{"formula": "HIPaS", "sg": "R3m, rhombohedral", "xc": "HSE06", "computed band gap [eV]": 2.23}
{"formula": "AuCs2", "sg": "P63/mmc, hexagonal", "case": "(11-23)-oriented surface", "xc": "r²SCAN+rVV10", "remark": "perhaps lowered by a distortion", "specific surface energy [J/m^2]": 0.06}
{"formula": "C4SiTi2V", "sg": "P3m1, trigonal", "xc": "MS1", "remark": "doubtful: it includes the strain energy of another functional's geometry", "enthalpy of formation [eV per atom]": -0.05}
{"formula": "InNbO4", "sg": "Pnc2, orthorhombic", "xc": "r²SCAN", "incompressibility K [GPa]": 163, "expt.": "InNbO4 (P2/c): bulk modulus 179 GPa (powder, synchrotron X-ray diffraction under pressure)"}
{"formula": "Sc2Se3", "sg": "R-3, rhombohedral", "xc": "r²SCAN", "band gap pressure coefficient [meV/GPa]": -38.7, "computed slope of Eg versus the natural logarithm of volume [eV]": 2.10, "computed volume deformation potential of the minimum direct band gap [eV]": 2.24, "incompressibility K [GPa]": 54.2}
{"formula": "CrO4Ru", "sg": "I41md, tetragonal", "xc": "r²SCAN+U", "minimum Ru–O interatomic distance [Å]": 1.91, "minimum Cr–O interatomic distance [Å]": 1.93}
{"formula": "HgMgS2", "sg": "R3m, rhombohedral", "case": "1 GPa", "xc": "WC", "computed band gap [eV]": 0.77}
{"formula": "PPd2SiSr", "sg": "I4mm, tetragonal", "case": "using the SrPd2GeP cell parameters", "xc": "r²SCAN", "average nearest-neighbor distance [Å]": 2.592, "mean bond length between the Si site and its 5 nearest neighbours [Å]": 2.468}
{"formula": "CaMg2Sb2", "sg": "P-3m1, trigonal", "xc": "PBEsol", "V/N [Å³ per atom]": 27.9, "expt.": "volume 28.51 Å³/atom (diffraction)"}
{"formula": "LaNaNiO6W", "sg": "P21/m, monoclinic", "xc": "HSE06", "maximum absolute local magnetic moment on Ni (atomic-sphere integration) [μB]": 1.72}
{"formula": "Ru5V4Zr", "sg": "P4/mmm, tetragonal", "xc": "r²SCAN", "zirconium electric field gradient (Vzz) [×10²¹ V/m²]": -8.77, "EFG asymmetry (Zr)": 0.00, "magnitude of e²qQ/h at the Zr site [MHz]": 37.3, "highest Zr NQR frequency [MHz]": 11.2}
{"formula": "C14H15NOS", "sg": "Pc", "xc": "r²SCAN", "r2SCAN gap without SOC [eV]": 3.66}
{"formula": "SeSnTeTl2", "sg": "P21/m, monoclinic", "xc": "r²SCAN+rVV10", "Fermi-level DOS projected onto Tl 6s orbitals (per eV per Tl atom)": 0.007, "Fermi-level DOS projected onto Tl 6p orbitals (per eV per Tl atom)": 0.035, "Fermi-level DOS projected onto Sn 5s orbitals (per eV per Sn atom)": 0.017, "Fermi-level DOS projected onto Sn 5p orbitals (per eV per Sn atom)": 0.043, "Fermi-level DOS projected onto Te 5s orbitals (per eV per Te atom)": 0.011, "Fermi-level DOS projected onto Te 5p orbitals (per eV per Te atom)": 0.025}
{"formula": "Al9La3Zn2", "sg": "Immm, orthorhombic", "xc": "r²SCAN", "ε1 at 633 nm": -3.6, "optical dielectric constant (imaginary part, 633 nm)": 28}
{"formula": "AgCe2LiO2Te2", "sg": "P-4m2, tetragonal", "xc": "r²SCAN", "lithium electric field gradient (Vzz) [×10²¹ V/m²]": -0.032, "EFG asymmetry (Li)": 0.00, "magnitude of e²qQ/h at the Li site [MHz]": 0.031, "highest Li NQR frequency [MHz]": 0.016, "silver electric field gradient (Vzz) [×10²¹ V/m²]": -3.15, "EFG asymmetry (Ag)": 0.00}
{"formula": "hexagonal thulium(10-10)/orthorhombic Gd3NbO7(010) Schottky contact", "xc": "r²SCAN+rVV10 with HSE06 band edges", "remark": "this method failed a lab check: a barrier's change between two metals on one substrate; 4f levels left out", "Schottky barrier height for electrons [eV]": 0.52, "Schottky barrier height for holes [eV]": 3.74}
{"formula": "anatase O2Ti", "sg": "I41/amd, tetragonal", "case": "F_O-F_O pair", "xc": "r²SCAN", "pairing energy (> 0 is attractive) for (F_O–F_O)²⁺ from F_O⁺ + F_O⁺ [eV]": -0.06}
{"formula": "BaMgO8S2", "sg": "R-3, rhombohedral", "xc": "PET-MAD-S 1.6+D3(BJ) (machine-learned potential)", "V/N [Å³ per atom]": 12.4}
{"formula": "Ru3Pt2Ag", "sg": "Cm", "xc": "r²SCAN", "V/N [Å³ per atom]": 14.7}
{"formula": "Ga2SSe2", "sg": "Imm2, orthorhombic", "xc": "PET-OMAD-S (machine-learned potential)", "bulk modulus [GPa]": 30}
{"formula": "orthorhombic antiperovskite OSiSr3", "xc": "r²SCAN", "Fröhlich α for holes": 0.52, "electron Fröhlich coupling constant": 0.45}
{"formula": "Be2Na2O9Si3", "sg": "Pnma, orthorhombic", "xc": "r²SCAN", "magnitude of e²qQ/h at the Be site [MHz]": 0.425, "highest Be NQR frequency [MHz]": 0.233}
{"formula": "Ag2La2O2SSe", "sg": "P4mm, tetragonal", "xc": "r²SCAN", "static relative permittivity": 23.8}
{"formula": "C12H10Mn2N4O10", "sg": "P21/c, monoclinic", "xc": "r²SCAN+rVV10", "average Bader charge of Mn [e]": 1.58, "average Bader charge of C [e]": 0.96, "average Bader charge of O [e]": -1.27, "average Bader charge of N [e]": -1.32, "average Bader charge of H [e]": 0.34}
{"formula": "amorphous La2Hf2O7", "case": "H_O, averaged over sites, EF = E_VBM, relative to H2 and O2 molecules", "xc": "r²SCAN", "remark": "the same calculation in HSE06 failed its lab check; a learned potential made the glass", "E_form for charge state +1 [eV]": 1.91, "E_form for charge state 0 [eV]": 5.57, "E_form for charge state -1 [eV]": 9.24}
{"formula": "Ag5Sr", "sg": "F-43m, cubic", "case": "1 GPa", "xc": "PBEsol", "wavenumber of the lowest-lying optical phonon at the Brillouin zone centre (negative if imaginary) [1/cm]": 54.72}
{"formula": "Mo8P5", "sg": "Pm, monoclinic", "xc": "r²SCAN", "superconducting pairing gap [meV]": 0.46, "relative variation of the superconducting energy gap Δ [%]": 73, "London penetration depth λL [nm]": 85, "superconducting coherence length [nm]": 83, "electronic specific heat coefficient γ including electron-phonon enhancement [mJ/(K² mol of formula units)]": 27, "sum of the spin-up and spin-down DOS at the Fermi energy [per eV per atom]": 0.55}
{"formula": "HfPd9Zr2", "sg": "P4/mmm, tetragonal", "xc": "r²SCAN", "ratio of absorption cross-section to particle volume for a small sphere suspended in water at wavelengths of 400 to 700 nm [μm²/μm³]": 6.5, "ratio of absorption cross-section to particle volume for a small sphere suspended in water at wavelengths of 700 to 1350 nm [μm²/μm³]": 1.7}
{"formula": "monoclinic BaIrO3", "sg": "C2/m, monoclinic", "xc": "r²SCAN", "remark": "has imaginary modes; may be too low, without LO-TO splitting", "highest lattice vibrational frequency [1/cm]": 647}
{"formula": "8H-SiC", "sg": "P63mc", "case": "Zn on Si's site", "xc": "r²SCAN, against HSE06's band edges", "acceptor ionisation energy (EA − EV) [eV]": 0.98, "deepest defect transition level, from the nearer of the VBM and CBM [eV]": 1.13}
{"formula": "N2ZnZr", "sg": "Pna21, orthorhombic", "case": "(210)-oriented surface", "xc": "r²SCAN", "remark": "may be polar", "specific surface energy [J/m^2]": 1.72}
{"formula": "Au3F4IrO", "sg": "P-1, triclinic", "xc": "r²SCAN", "volumetric mass density [g/cm³]": 10.53, "formation energy with respect to competing phases [meV per atom]": 25, "atomization energy per atom [eV per atom]": 3.58, "electronic density of states at the Fermi level N(EF) [per eV per atom]": 0.20}